Computed values

| Formula | Symmetry | experimental value | Functional | Remark | Bulk over shear modulus | Longitudinal sound speed [km/s] | Transverse sound speed [km/s] | Mean sound speed [km/s] | Debye temperature [K] | Minimum lattice thermal conductivity [W/(m K)] |
|---|---|---|---|---|---|---|---|---|---|---|
| AuIr₄La₈ | R3̄m | - | DFT-r2SCAN | metallic, and in good metals electrons carry most of the heat | 2.20 | 2.63 | 1.40 | 1.56 | 144 | 0.29 |
| CaF₃In | R3m | - | DFT-r2SCAN | - | 2.17 | 3.93 | 2.10 | 2.34 | 269 | 0.67 |
| PtRu₄Sc₅ | P4/mmm | - | DFT-r2SCAN | metallic, and in good metals electrons carry most of the heat | 2.53 | 5.30 | 2.70 | 3.02 | 353 | 0.92 |
| O₁₄Tl₃V₅ | P31m | - | DFT-r2SCAN | - | 2.04 | 3.68 | 2.00 | 2.24 | 268 | 0.69 |
| Mg₂Pd₃Si₂ | R3m | - | DFT-r2SCAN | metallic, and in good metals electrons carry most of the heat | 2.85 | 5.26 | 2.57 | 2.89 | 344 | 0.93 |
| BiTa3O9 | P21/m | - | DFT-r2SCAN | - | 1.45 | 5.10 | 3.06 | 3.38 | 429 | 1.1 |
| B₂Cu₂La₃N₃ | I4/mmm | - | DFT-r2SCAN | metallic, and in good metals electrons carry most of the heat | 2.01 | 5.74 | 3.14 | 3.50 | 426 | 1.1 |
| Y10Ge3As3 | P-62m | - | DFT-r2SCAN | metallic, and in good metals electrons carry most of the heat | 1.49 | 5.09 | 3.03 | 3.36 | 344 | 0.73 |
| Zn3InAlO6 | R3m | - | DFT-r2SCAN | - | 3.02 | 6.56 | 3.14 | 3.53 | 467 | 1.4 |
| Hg₃Tm | P6₃/mmc | - | DFT-r2SCAN | metallic, and in good metals electrons carry most of the heat | 4.29 | 2.60 | 1.10 | 1.24 | 130 | 0.33 |
| Ti-umbite (K₂TiSi₃O₉·H₂O) | - | - | DFT-r2SCAN | - | 1.37 | 6.47 | 3.94 | 4.35 | 555 | 1.5 |
| BaCuScSe₃ | Cmcm | - | DFT-r2SCAN | - | 1.72 | 4.20 | 2.41 | 2.67 | 275 | 0.60 |
| Mg6ZnGa2 | C2/m | - | DFT-r2SCAN | metallic, and in good metals electrons carry most of the heat | 3.98 | 4.38 | 1.90 | 2.15 | 237 | 0.63 |
| barium molybdate | P2₁/m | BaMoO4 (I41/a): Debye temperature 295 K (calorimetric, relaxation calorimetry at very low temperatures) | DFT-r2SCAN | - | 2.52 | 3.41 | 1.74 | 1.95 | 225 | 0.58 |
| PdPtSc₂ | P4/mmm | - | DFT-r2SCAN | metallic, and in good metals electrons carry most of the heat | 3.14 | 4.61 | 2.18 | 2.45 | 280 | 0.73 |
| CsCuO | Cmcm | - | r²SCAN+rVV10 | - | 3.09 | 2.71 | 1.29 | 1.45 | 147 | 0.34 |
| Ca₂LaO₆Ta | R3̄ | - | DFT-r2SCAN | - | 2.10 | 6.21 | 3.35 | 3.74 | 457 | 1.2 |
| As₃CSe₄Y₈ | R3̄m | - | DFT-r2SCAN | metallic, and in good metals electrons carry most of the heat | 1.49 | 5.36 | 3.19 | 3.54 | 368 | 0.80 |
| Ag₅Al | C2/m | - | DFT-r2SCAN | metallic, and in good metals electrons carry most of the heat | 4.01 | 3.93 | 1.70 | 1.92 | 223 | 0.62 |
| La2SeS | R-3m | - | r²SCAN+rVV10 | metallic, and in good metals electrons carry most of the heat | 2.03 | 4.69 | 2.56 | 2.85 | 284 | 0.61 |
| P₃S₂Sc₆Te | C2/m | - | DFT-r2SCAN | metallic, and in good metals electrons carry most of the heat | 1.45 | 6.75 | 4.05 | 4.48 | 494 | 1.1 |
| Ni₃Pt₂Sn₄ | P3m1 | - | DFT-r2SCAN | metallic, and in good metals electrons carry most of the heat | 2.49 | 4.42 | 2.26 | 2.53 | 291 | 0.74 |
| CoPt₃Se₈ | R3̄m | - | r²SCAN+rVV10 | metallic, and in good metals electrons carry most of the heat | 3.31 | 3.01 | 1.40 | 1.57 | 169 | 0.42 |
| CuAu2SnTe4 | I-42m | - | r²SCAN+rVV10 | metallic, and in good metals electrons carry most of the heat | 3.98 | 3.21 | 1.40 | 1.58 | 151 | 0.35 |
| GaPSSe₃ | P1 | - | r²SCAN+rVV10 | - | 1.54 | 3.48 | 2.06 | 2.28 | 232 | 0.50 |
| RhSrZn₃ | C2/m | - | DFT-r2SCAN | metallic, and in good metals electrons carry most of the heat | 3.09 | 3.85 | 1.83 | 2.06 | 224 | 0.56 |
| LaMo₂O₈Rb | P4/nnc | - | DFT-r2SCAN | - | 1.62 | 4.20 | 2.44 | 2.71 | 317 | 0.78 |
| B₂K₂S₇ | C2/c | - | DFT-r2SCAN | - | 1.92 | 4.03 | 2.23 | 2.49 | 260 | 0.58 |
| Cu₂MgNd₂ | P4/mbm | - | DFT-r2SCAN | metallic, and in good metals electrons carry most of the heat | 3.41 | 3.61 | 1.66 | 1.87 | 194 | 0.47 |
| Zr2Rh3Cu | P-3m1 | - | DFT-r2SCAN | metallic, and in good metals electrons carry most of the heat | 6.41 | 4.85 | 1.74 | 1.98 | 234 | 0.73 |
| gratonite (As₄Pb₉S₁₅) | - | - | r²SCAN+rVV10 | - | 2.10 | 3.06 | 1.65 | 1.84 | 186 | 0.41 |
| Ca3PtZn3 | C2/m | - | DFT-r2SCAN | metallic, and in good metals electrons carry most of the heat | 2.68 | 3.58 | 1.79 | 2.00 | 208 | 0.48 |